DFT results

- SrAlF₆ (No. 225), under biaxial strain of +2.4% in the (001) plane: HSE calculated E_gap 0.0 eV
- CdO (Pm-3m): PBE0 calculated E_gap 0.3 eV [lab value: CdO (Fm-3m): optical gap 2.3 eV (direct)]
- CsNb3O6 (R-3): r²SCAN+rVV10 calculated E_gap 0.2 eV
- Ba5Re3O15F (P63cm): r²SCAN calculated E_gap 3.0 eV
- ordered In₀.₆Al₀.₄P₀.₆Sb₀.₄ (No. 44): AM05 calculated E_gap 0.4 eV
- ordered HfSnSSe₂.₅Te₀.₅ (No. 156), superlattice, 4/4 stacking: r²SCAN-L calculated E_gap 0.0 eV
- CsCuH₂ (No. 166): HSE calculated E_gap 1.2 eV
- SrCuSF (No. 129), (100) surface plane, 9.7 Å thick film: HSE calculated E_gap 2.6 eV [lab value: bulk SrCuSF (P4/nmm): band gap 3.1 eV]
- MgTi₄S₈ (No. 166): HSE calculated E_gap 0.0 eV
- BaGa₃In (No. 42): HSE calculated E_gap 0.0 eV
- NiTe (R3m), (11-20) surface, 5.2 Å film: HSE calculated E_gap 0.0 eV
- Ba₈Nb₇O₂₄ (No. 156): r²SCAN calculated E_gap 0.0 eV